r2SCAN shifted to the HSE06 gap predicts that KEuP3O9 [P-6c2] has a theoretical blueshift of the absorption onset from the bandgap of 1.62 eV, an absorption threshold for vertical transitions at α = 10 μm⁻¹ of 4.71 eV, an α at 589 nm (direct transitions only) of 0.00 per μm and a limiting efficiency of a 0.5-micrometre-thick solar cell based on the direct absorption spectrum of 1.4 %.

r2SCAN+rVV10 predicts that ordered Sn0.5Ge0.5Te [No. 160] has a convex hull distance ΔE_hull of 63 meV/atom, an atomisation energy per atom of 3.25 eV per atom, a density of 5.94 g/cm3 and a formation energy per atom including spin-orbit coupling of -0.105 eV per atom.

r2SCAN meta-GGA gives L12 MnNi3 [No. 221] a DOS near E_F (about ±0.2 eV) of 0.482 states/eV per atom, a ⟨v_F⟩ of 4.689 10⁵ m/s, an electron spin polarization in an energy window around E_F of -24.60 % and a largest single-site spin moment (m_max) of 3.620 Bohr magnetons. Experimentally, it has an ordered moment of 3.5 μB (for Mn, neutron diffraction).

r2SCAN+rVV10 predicts that a bilayer with MoSi2N4 on top of germanium diiodide has an interfacial binding energy (E_b) of 14.04 meV Å⁻², an interlayer spacing of 3.47 angstrom and an interfacial dipole of -0.076 eV.